SnGeS$_2$ [Pmc2$_1$, No. 26] / r2SCANh / electronic permittivity: 9.83 / lowest optical vibration at Γ: 39 cm⁻¹ / highest vibration at Γ, with the longitudinal shift: 331 cm⁻¹
V-Fe-Co-Zn compound VFeCoZn [F$\bar{4}$3m, No. 216] / r2SCAN+SOC / orbital moments (spins along c, Co): 0.054 μB / orbital moments (spins along a, Co): 0.053 μB
MgZn$_3$S$_3$Se [Cm, No. 8] / r2SCAN+D4 / mean electronic relative permittivity: 5.177 / long-wavelength refractive index (mean over directions): 2.275
Fe-Co compound Fe$_5$Co$_3$ [Im$\bar{3}$m, No. 229] / r²SCAN / elastic constant (C11): 323 GPa / elastic constant (C12): 147 GPa / elastic constant (C44): 153 GPa
Rb$_2$Zn$_2$Si$_8$O$_{19}$ [C2, No. 5] / r²SCAN / electron density of states mass: 0.53 m_e / effective density of conduction states at 300 K: 9.6e+18 per cm³ / distance to the next conduction band: 1.34 eV / hole mass: 10 m_e / hole density of states mass: 13 m_e / effective density of valence states at 300 K: 1.2e+21 per cm³
B11 TiAu, pH: 7 / a Pourbaix diagram (r2SCAN, with tabulated energies of ions and oxides) / driving force to decompose in water at pH 7 and 1.23 V: 4.14 eV per atom / share of its atoms other than O and H that dissolve or leave as gas at pH 7 and 1.23 V: 0.00 % / volume of the solids with oxygen that it turns into at pH 7 and 1.23 V, over its own: 0.9
Cu$_2$CdSiTe$_2$Se$_2$ [Fmm2, No. 42] / r2SCAN+SOC (remark: The undoped crystal's own electrons and holes change the coefficient by 10 μV/K or more up to 10¹⁸ per cm³ at 600 K and up to 10¹⁹ at 900 K, and the second set's often at heavier doping and lower temperature too. Those values, of which some even have their sign reversed, hang on the gap, and on giving electrons and holes the same relaxation time. r2SCAN usually makes a gap too narrow. HSE06 gives these bands a gap of 1.08 eV) / undoped conductivity over relaxation time (300 K): 4.2e-05 ×10¹⁸ per Ω m s / undoped conductivity over relaxation time (600 K): 0.023 ×10¹⁸ per Ω m s / undoped conductivity over relaxation time (900 K): 0.26 ×10¹⁸ per Ω m s
Mn₄YSi₂ [Cmmm] / r²SCAN / electrons per atom (filled shells, Y 4d): 2.3 / band centre from the Fermi level (filled shells, Y 4d): -2.82 eV / electrons per atom (filled shells, Mn 3d): 5.7 / band centre from the Fermi level (filled shells, Mn 3d): -2.90 eV / electrons per atom (filled shells, Si 3p): 3.3 / band centre from the Fermi level (filled shells, Si 3p): -3.53 eV
lithium tungsten oxide Li$_4$WO$_5$ [P$\bar{1}$, No. 2], terbium substitutional on lithium (Tb$_{Li}$), site 2i at 0.07 0.19 0.7 / r2SCAN with HSE06 band edges (remark: further charges may be stable) / emission width at 300 K (hole capture at charge +1): 0.73 eV
MoSi2-type Au2Al [I4/mmm], -1% biaxial strain in the (001) plane / r²SCAN (remark: without LO-TO splitting) / top optical phonon: 202 cm⁻¹
KHgPS$_4$ [I$\bar{4}$, No. 82] / HSE / density: 3.114 g/cm³ / mean distance to the nearest neighbour: 2.265 Å / lattice constant a: 6.843 Å / lattice constant c: 9.085 Å / mean distance from the K site to its 4 nearest neighbours: 3.058 Å
baddeleyite (ZrO$_2$), scandium–yttrium complex (Sc$_{Zr}$–Y$_{Zr}$) / PBE0 (remark: the host may rearrange around Sc_Zr–Y_Zr(0)) / transition level above valence band (0/-2): 1.67 eV
manganese tin telluride MnSn$_4$Te$_5$ [I4, No. 79], (100) surface plane, Te termination above Sn, from the bulk band edges / r2SCAN+rVV10 / surface electron affinity: 3.94 eV
manganese tin oxide Mn$_3$SnO$_8$ [P2, No. 3] / r2SCAN+U / sizes of spin moments (with spin-orbit coupling, Mn): 2.57 μB
fluorite-type PrH$_2$ / B3LYP / energy of formation: -0.71 eV per atom [experimental value: formation enthalpy = -200 kJ/mol (single crystal, 298 K)]
Sr2Au7Ga2 [C2/m] / r²SCAN / volume: 21.9 Å³ per atom